- tetragonal Dy₂Au₂In in P4/mbm, No. 127: DFT-r2SCAN (remark: 4f levels left out) calculated band gap with spin-orbit coupling 0.00 eV
- Y6Si2TeS3 in C2/m: DFT-HSE06 calculated band gap with spin-orbit coupling 0.00 eV
- hexagonal Hf₆RhTe₂ in P6̄2m, No. 189: DFT-r2SCAN calculated band gap with spin-orbit coupling 0.00 eV
- rhombohedral PuAm₆O₁₂ in R3̄, No. 148: r²SCAN+U calculated band gap with spin-orbit coupling 0.00 eV
- VSiTe in P4/nmm: r²SCAN+rVV10 calculated band gap with spin-orbit coupling 0.00 eV
- cubic LaRu₄Bi₁₂ in Im3̄, No. 204: r²SCAN+rVV10 calculated band gap with spin-orbit coupling 0.00 eV
- orthorhombic KH₂Te in Cmcm, No. 63: DFT-HSE06 calculated band gap with spin-orbit coupling 0.00 eV
- LaPt5Sb in R-3: DFT-HSE06 calculated band gap with spin-orbit coupling 0.00 eV
- monoclinic Ti₄Nb₂Sn₃C₃ in C2/c, No. 15: DFT-r2SCAN calculated band gap with spin-orbit coupling 0.00 eV
- tetragonal AgAlSe₂ in I4̄2d, No. 122: dielectric-dependent hybrid r²SCAN calculated band gap with spin-orbit coupling 2.81 eV [measured: band gap 2.55 eV]
- tetragonal BaIrIn₃ in I4mm, No. 107: DFT-r2SCAN calculated band gap with spin-orbit coupling 0.00 eV
- TaFeGe in P4/nmm: DFT-r2SCAN calculated band gap with spin-orbit coupling 0.00 eV